compound	symmetry	case	theory	remark	result	measured
FeThAsN	P4/nmm	-	HSE06	-	computed least direct gap 1.02 eV	-
TlLiHPO3	P31c	-	r2SCAN+rVV10	-	computed least direct gap 4.38 eV	-
barium zinc oxysulfide	Cmcm	-	GGA-PBE	-	computed least direct gap 2.29 eV	-
AlKSbH	P3m1	-	HSE06	-	computed least direct gap 2.60 eV	-
sodium orthogermanate	P-42_1c	-	HSE06	-	computed least direct gap 4.66 eV	-
lead(II) oxide	Pmmn	-	HSE06	-	computed least direct gap 3.24 eV	PbO (P4/nmm): smallest direct gap = 2.84 eV (300 K, optical absorption)
Co3Ni11Na3O28	P1	no spin	r2SCAN+rVV10	-	computed least direct gap 0.89 eV	-
CuNdS2	P2_1/c	-	HSE06	4f levels left out	computed least direct gap 2.07 eV	-
stannite-type CdCu2SiTe4	-	-	HSE06	-	computed least direct gap 1.32 eV; density 5.71 g/cm³; energy above competing phases -11 meV/atom	density = 5.86 g/cm³ (stannite, 300 K, X-ray)
CuRb2Sb	Cmcm	-	HSE06	-	computed least direct gap 1.75 eV; density 4.00 g/cm³; energy above competing phases -32 meV/atom	-
SnOsS	Pmn21	-	GGA-PBEsol	-	computed least direct gap 0.91 eV	-
ZrHg3Te2Br6	C2/c	-	HSE06	-	computed least direct gap 3.03 eV	-
iodine monochloride	P2_1/c	-	r2SCAN+D4	-	computed least direct gap 2.09 eV	-
Li7N2F	C2/c	-	GGA-PBE	-	computed least direct gap 1.06 eV	-
Cu2BaS2	Pnma	-	HSEsol	-	computed least direct gap 1.96 eV; density 5.82 g/cm³; energy above competing phases -38 meV/atom	band gap = 2.3 eV (α)
Ni2LiSbO6	R3	-	r²SCAN	-	computed least direct gap 1.33 eV	-
Sc3IF8	P4/mmm	-	HSE06	-	computed least direct gap 3.44 eV	-
Ga4Ba5Se10	Fmm2	-	HSE06	-	computed least direct gap 2.85 eV	-
Ba3FeO5	I422	-	r²SCAN	-	computed least direct gap 1.07 eV	-
LiB2H7	Cc	-	GGA-PBE	-	computed least direct gap 6.54 eV	-
Na5Ag2Cl7	R-3m	-	HSE06	-	computed least direct gap 3.64 eV	-
Mn2ZnK2O7	P-42_1m	-	r2SCAN+U	-	computed least direct gap 1.89 eV	-
Cd3FeSe4	P-4m2	-	HSE06	-	computed least direct gap 1.77 eV	-
Hf2PtN2Br4	C2/m	-	HSE06	-	computed least direct gap 2.77 eV	-